| crystal | symmetry | measured | functional | remark | result |
|---|---|---|---|---|---|
| PS2F | Pnna | - | r2SCAN + spin-orbit coupling | - | r2SCAN band gap with spin-orbit coupling 2.13 eV |
| monoclinic Ni2MnTe3 | No. 11 | - | r2SCAN+rVV10 | - | elastic constant C44 16.6 GPa; elastic constant C55 16.4 GPa; elastic constant C66 14.3 GPa; elastic constant C15 3.1 GPa; elastic constant C25 2.3 GPa; elastic constant C35 13.5 GPa |
| C10H16CuIN4S2 | C2/c | - | r2SCAN+rVV10 | - | mean net atomic charge of N from Bader analysis -1.32 e; mean net atomic charge of H from Bader analysis 0.09 e; mean net atomic charge of Cu from Bader analysis 0.42 e; mean net atomic charge of C from Bader analysis 0.43 e; mean net atomic charge of S from Bader analysis -0.11 e; mean net atomic charge of I from Bader analysis -0.61 e |
| Mo16Ru19Ir18Zn27 | P-4m2 | - | r²SCAN | the magnetic order is undecided | magnetic moment 0.0 μB per atom |
| amorphous Pb38Nb32Bi30 oxide | - | - | r2SCAN+rVV10 | a learned potential made the glass | mean Z*_Bi 4.01 e; mean Z*_Nb 5.49 e; mean Z*_O -2.54 e; mean Z*_Pb 3.09 e |
| halite (table salt) | - | NaCl (Fm-3m): highest zone-centre phonon = 164 cm⁻¹ (film, far-infrared transmission) | r²SCAN | without LO-TO splitting | highest-frequency Γ mode without LO–TO splitting 174 cm^-1 |
| orthorhombic Ho3InS6 | No. 58 | - | r²SCAN | - | hole effective mass along the b axis 1.1 mₑ; m*_h,∥c 1.2 mₑ; m*_h,a 1.5 mₑ |
| monoclinic scandium arsenate | No. 13 | - | LDA | - | hole effective mass (harmonic mean over directions) 2.714 mₑ |